Calculated properties

formula	space group	system	theory	calculated VBM–CBM gap [eV]	lab value
ScMg6Ti2C	P-3m1	-	r²SCAN	0.00	-
MnTa4S8	P63/mmc	-	HSE06	0.00	band gap = 0 eV (metallic, no gap)
CdHfSiO<sub>5</sub>	C2/c	-	HSE06	4.54	-
Hf<sub>7</sub>Ta<sub>2</sub>HgGa<sub>2</sub>C<sub>6</sub>Bi<sub>2</sub>	R-3m	-	r²SCAN+rVV10	0.00	-
Sr<sub>2</sub>Cu<sub>2</sub>In	Cmmm	-	r²SCAN	0.00	-
tetragonal SrSnO<sub>3</sub>	-	at 6 GPa	r²SCAN	2.92	SrSnO3 (Pnma) at ambient pressure: band gap = 4.1 eV
alpha-Cs<sub>2</sub>MoO<sub>4</sub>	-	-	r²SCAN+rVV10	5.07	-
Cs<sub>4</sub>RbCuO<sub>2</sub>Te	P4/mmm	shear strain of +1.12% between the [110] and [001] directions	HISS	2.45	-
Na<sub>2</sub>AgAsSe<sub>4</sub>	I-4	-	HSE06	1.41	-
K<sub>3</sub>LaBr<sub>6</sub>(11-20) surface	R-3	8.2 Å thin film	HSE06	5.27	-
spinel ZnCr<sub>2</sub>O<sub>4</sub>	-	-	GW (G₀W₀@r²SCAN)	3.94	-
CsMgF3	Pm-3m	-	r²SCAN	8.00	-
C<sub>14</sub>H<sub>13</sub>AgF<sub>6</sub>N<sub>5</sub>P	P-1	-	HSE06	3.12	-
GaSb	-	-	HSE06+D3	1.11	band gap = 0.7 eV (ZnS type, 298 K)
Pd<sub>5</sub>Ag<sub>4</sub>	I4/m	-	MS-PBEl	0.00	-
FeNb<sub>4</sub>Se<sub>8</sub>	P6<sub>3</sub>/mmc	-	HSE06	0.00	band gap = 0 eV (metallic, no gap)